Simulation summary

1. Sc2Pd9Cu [P4/mmm]: r2SCAN bulk modulus 164 GPa
2. Ag2HgSiTe3Se [Cm]: r²SCAN+rVV10 bulk modulus 38 GPa
3. Sc2CuAg [P4/mmm]: r2SCAN bulk modulus 92 GPa
4. K2Cu(CO3)2 [Fdd2]: r2SCAN bulk modulus 39 GPa
5. ScTaB3 [Cmcm]: r2SCAN bulk modulus 241 GPa
6. CdSb [Pbca]: HSE06+D3 bulk modulus 54 GPa
7. weberite-type Ho3TaO7: r2SCAN bulk modulus 157 GPa
8. inverse Heusler Fe2CoAl: r2SCAN bulk modulus 167 GPa
9. Y4BiTe3 [I4/mmm]: r²SCAN+D4 bulk modulus 66 GPa
10. C8H12BrNO3 [P1]: r²SCAN+rVV10 bulk modulus 12 GPa
11. CeCoIn5 [P4/mmm]: BLYP bulk modulus 49 GPa [experiment: bulk modulus 78.2 GPa (tetragonal HoCoGa5 type, powder, 295 K, high-pressure x-ray diffraction)]
12. Nb4AuGaC2 [P-6m2]: PBEsol bulk modulus 204 GPa
13. Ir2PdSn4 [R-3m]: PBEsol bulk modulus 136 GPa
14. RbKNa2Se2 [P4mm]: PBEsol+D3(BJ)-ATM bulk modulus 25 GPa
15. Y4AsPSe2 [P2/m]: r2SCAN bulk modulus 83 GPa
16. Ca2Pd2Cu4P5 [I4/mmm]: r2SCAN bulk modulus 114 GPa